Within r2SCAN meta-GGA, intermetallic Ti3RuCd2 (space group P4/mmm) is found to have a density of states within about 0.4 eV of the Fermi energy of 0.720 states/eV per atom, a near-E_F spin polarization of -5.24 % and a maximum atom-resolved spin moment of 0.987 Bohr magnetons.

palladium aluminum germanide (Pd8Al2Ge) (space group Immm) was studied in r2SCAN meta-GGA, where its Bader partial charge averaged over Pd sites equals -0.54 e, its Bader partial charge averaged over Al sites equals 1.90 e and its Bader partial charge averaged over Ge sites equals 0.49 e.

ThGeO4 (space group I41/amd) was studied in r2SCAN shifted to the HSE06 gap, where its ordinary refractive index at 589 nm equals 1.87 and its refractive index at 589 nm for light polarized along c equals 1.93. In experiments on it, the refractive index is 1.954 (at 589 nm, along c, polarizing microscope).

silver nickel scandium fluoride (Ag2NiScF7) (space group Imm2) was studied in r2SCAN+U, where its first-order pressure coefficient of the electronic gap equals -34.8 meV/GPa, its theoretical hydrostatic deformation potential of the gap (dE_g/dlnV) equals 2.46 eV, its theoretical hydrostatic deformation potential of the lowest direct gap (dE/d ln V) equals 2.11 eV, its d ln M/d ln V equals 0.00 and its inverse volume compressibility equals 70.6 GPa.

Within r2SCAN+rVV10 shifted to the HSE06 gap, cesium gallium uranium sulfide (CsGaUS4) (space group P21/m) is found to have a RI (λ = 589 nm, ⊥ ab plane) of 2.28, a n (E ∥ a, λ = 589 nm) of 2.44 and a refractive index n_b at 589 nm of 2.50.

Within r2SCAN meta-GGA, intermetallic Sc4CoNi2Pt (space group R-3m) is found to have a C11 of 194 GPa, a C12 of 80.7 GPa, a C13 of 76.6 GPa, a C33 of 195 GPa, a C44 of 58.7 GPa and a C14 of -2.6 GPa.

Within r2SCAN+rVV10, non-crystalline Ge37Sb24S39 (remark: a learned potential made the glass; this method failed its lab check; its conductivities tend to be low) is found to have an Allen-Feldman thermal conductivity at 600 K of 0.197 W/(m·K).

Within DFT (PBEsol), the (0 0 1) face of intermetallic Ba3Au2Sn3 (space group Cmcm) is found to have an E_surf of 0.51 J m⁻².

The Mg_Hf–Si_Hf complex in monoclinic HfO2 (space group P21/c) was studied in HSE06 hybrid DFT (remark: some electrons of Mg_Hf–Si_Hf(-3) may be the host's own), where its (-2/-3) CTL above the VBM equals 5.02 eV and its (-2/-3) CTL below the CBM equals 0.66 eV.

Within r2SCAN meta-GGA, the (001) surface of Y3CuO6 (space group P-1) (ending in half a plane of O over Cu and, on the other side, ending in half a plane of O over O and Y) is found to have a surface energy averaged over both terminations of 1.46 J m⁻² and a mean direction-averaged surface stress (tensile positive) of -1.2 N/m.

Within r2SCAN meta-GGA, erbium palladium antimonide (ErPdSb) (space group F-43m) (at T = 600 K) is found to have a 3rd-order/2nd-order force ratio in percent for thermal displacements with classical statistics of 23, a % of heat-carrying phonon scattering from 4ph processes of 12 and a percentage of κ_lat carried by phonon coherences of 2.

Within r2SCAN+rVV10, K2CaTe2 (space group Ibam) is found to have a shear modulus of elasticity of 6 GPa and a Young modulus of 16 GPa.

Within r2SCAN+U, lithium manganese protactinium oxide (Li3Mn4PaO12) (space group Im-3) is found to have an electron density-of-states effective mass of 1.8 m_e, a conduction band effective density of states N_c at 300 K of 6.2e+19 cm⁻³, an energy distance to the next-lowest conduction band with the same spin orientation of 0.00 eV, a separation between E_c↑ and E_c↓ of 0.61 eV, an effective mass of holes of 4.9 m_e and a m*_DOS,h of 11 m_e.

Within r2SCAN+rVV10, the Mg(0001) (P63/mmc)/MgO2H2(0001) (P-3m1) interface is found to have a minimum atom–atom distance between film and substrate of 3.13 Å and a dipole-induced potential shift at the interface of 0.575 eV.

niobium oxide (NbO2) (space group C2/m) was studied in HSE06 + SOC, where its intrinsic conductivity per relaxation time σ/τ at 300 K along the least conductive axis equals 0.0026 ×10¹⁸ per Ω m s, its intrinsic conductivity per relaxation time σ/τ at 600 K along the least conductive axis equals 0.15 ×10¹⁸ per Ω m s and its intrinsic conductivity per relaxation time σ/τ at 900 K along the least conductive axis equals 0.67 ×10¹⁸ per Ω m s.

C17H12O3S (space group P21) was studied in r2SCAN+rVV10 shifted to the HSE06 gap, where its theoretical absorption onset energy minus bandgap equals 0.13 eV, its direct optical absorption onset E_onset at 10 μm⁻¹ equals 1.93 eV, its direct optical absorption coefficient α at λ = 589 nm equals 9.7 per μm and its theoretical maximum power conversion efficiency of a 0.5 μm thick solar cell from direct absorption equals 18.3 %.